First-principles data

## pyrochlore Y2Ge2O7 [Fd-3m, no. 227]
r2SCAN results
atomic volume: 11 A^3/atom
measured: Y2Ge2O7 (P41212): volume = 13.02 Å³/atom (diffraction)